[r2SCAN] MgFeVO4 (P41): paramagnetic Curie–Weiss temperature = -138 K, spin wave (SW) bandwidth WSW = 179 meV
[r2SCAN+U] Na3FeF6 (P21/c): paramagnetic Curie–Weiss temperature = -1.3 K
[r2SCAN+U] monoclinic Na2FeH2F8 (C2/m): paramagnetic Curie–Weiss temperature = 1.2 K
[r2SCAN+U] triclinic Ba2MgFe2B2P4O18 (P-1): paramagnetic Curie–Weiss temperature = -4.3 K
[r2SCAN] cubic CaCu3Fe2Sb2O12 (Pn-3): paramagnetic Curie–Weiss temperature = -235 K, exchange stiffness = 2.3 pJ/m
[r2SCAN] trigonal Rb3NaOs2O8 (P-3m1): paramagnetic Curie–Weiss temperature = -32 K
[r2SCAN] Fe3O4 (Cmcm): paramagnetic Curie–Weiss temperature = -354 K
[r2SCAN+U] orthorhombic cesium ferrate(VI) (Pnma) (remark: Some of its fitted couplings may be false, so none of these values can be relied on): paramagnetic Curie–Weiss temperature = -0.60 K; vs experimental value: Curie-Weiss temperature = -25 K
[r2SCAN+U] tetragonal TiTaVO6 (P42nm): paramagnetic Curie–Weiss temperature = -8.7 K
[r2SCAN] rhombohedral GdZnPO (R-3m): paramagnetic Curie–Weiss temperature = -28 K; vs experimental value: Curie-Weiss temperature = -12 K (give or take 1, from the magnetic susceptibility, on a single crystal)
[r2SCAN+U] Ag4NiF6 (P4/mnc): paramagnetic Curie–Weiss temperature = -0.92 K
[r2SCAN+U] Ag2CuPt2O6 (C2/m): paramagnetic Curie–Weiss temperature = -4.2 K
[r2SCAN] tetragonal PdSb2O6 (P42/mnm): paramagnetic Curie–Weiss temperature = -122 K
[r2SCAN+U] monoclinic Zn2NiSeO6 (C2/c): paramagnetic Curie–Weiss temperature = 16 K
[r2SCAN] monoclinic PbCrTeO6 (C2): paramagnetic Curie–Weiss temperature = -8.9 K